DFT results

PBEsol + spin-orbit coupling gives ThIrSi3 [I4mm] a resistivity temperature coefficient α at 300 K of 0.38 % per K, a 77 K resistivity of 5.2 micro-ohm cm, a 8 nm wire resistivity at 300 K along the best of three axes of 45 micro-ohm cm, a current-weighted average electron MFP ⟨ℓ⟩ at 300 K of 6.0 nm, a τ_Drude (300 K) of 9.9 fs and an electronic contribution to the thermal conductivity at 300 K (Wiedemann–Franz law) of 20 W m-1 K-1.
r2SCAN + spin-orbit coupling predicts that BaYAuTeSe2 [Cmcm] (remark: The undoped crystal's own electrons and holes change the coefficient by 10 μV/K or more up to 10¹⁸ per cm³ at 900 K, and the second set's often at heavier doping and lower temperature too. Those values hang on the gap, and on giving electrons and holes the same relaxation time. r2SCAN usually makes a gap too narrow. HSE06 gives these bands a gap of 1.43 eV) has an undoped conductivity σ divided by scattering time τ at 600 K of 0.00017 ×10¹⁸ per Ω m s and an undoped conductivity σ divided by scattering time τ at 900 K of 0.0099 ×10¹⁸ per Ω m s.
r²SCAN gives Cs2SnF4 [Cmcm] a conduction-band effective mass of 0.66 m_0.
evGW0 from r2SCAN gives double perovskite barium zinc tungstate a lowest direct quasiparticle bandgap at the evGW₀ level of 5.12 eV.
r2SCAN+rVV10 predicts that KLiMgBr4 [P2_1/m] has an electric field gradient (EFG) Vzz at potassium nuclei of -1.01 ×10²¹ V/m², a K quadrupolar asymmetry parameter ηQ of 0.17, an unsigned quadrupole coupling constant (QCC) of K of 1.48 MHz, a position of the highest-frequency peak in the potassium NQR spectrum of 0.743 MHz, an electric field gradient (EFG) Vzz at lithium nuclei of -0.06 ×10²¹ V/m² and a Li quadrupolar asymmetry parameter ηQ of 0.25.
r2SCAN+rVV10 with HSE06 band edges gives a film of trigonal Ta2C (10-10) on cubic BAs (110) (remark: this method failed a lab check: a barrier's change between two metals on one substrate) an Ec − EF at the interface of 1.13 eV and an EF − Ev at the interface of 0.63 eV.
PET-OMat-S (machine-learned potential) predicts that In3GaSbAs3 [Amm2] has a lowest zone-center optical phonon frequency (negative if imaginary) of 38.38 cm-1.
optB88-vdW gives Ag3Sn [Pmm2] an atomic volume of 19.5 Å³/atom. When Ag3Sn (Pmmn) is measured, the volume is 18.49 Å³/atom (diffraction).
TPSSh gives copper(I) hexafluorophosphate (CuPF6) [Fm-3m] a calculated E_gap of 2.06 eV.
GGA-PBEsol gives Hf3RuZn2 [P4/mmm] an E_form of -0.39 eV/atom.
r²SCAN predicts that Li5PS [P4/mmm] has a directionally averaged hole effective mass (harmonic mean) of 0.455 m_0.
r²SCAN predicts that BaBiAlO4 [P2_1/m] has an electron effective mass me* along the a direction of 0.50 m_0, a me*[010] of 0.83 m_0 and a conduction-band effective mass normal to the (001) plane of 9.5 m_0.
PET-OMAD-S (machine-learned potential) gives Ca4AgCuN2 [Amm2] a shear modulus (VRH average) of 30.97 GPa, a VRH-averaged elastic modulus E of 77.47 GPa, a Poisson's ratio νH in the Hill approximation of 0.251, an aggregate compressional wave velocity VP of 4.886 km/s, a transverse acoustic velocity vT in polycrystalline form of 2.817 km/s and a Debye temperature ΘD from the average sound velocity of 348.2 K.
r²SCAN predicts that La4NiPt2 [C2/m] has an absorption cross section per unit volume of a small sphere in water from 400 to 700 nm of 21 μm²/μm³ and an absorption cross section per unit volume of a small sphere in water from 700 to 1350 nm of 6.3 μm²/μm³.
HSE gives the (20-1) face of ordered SiSe1.5S0.5 [Cm] (top layer Se, then Se and 2 Si, from the bulk band edges) a surface electron affinity (EA) of 3.31 eV.
HSE predicts that RbKSnSe3 [P-1] has a calculated min. direct gap of 2.64 eV, a calculated SOC-corrected band gap of 2.58 eV and a calculated minimum direct band gap with spin-orbit coupling of 2.58 eV.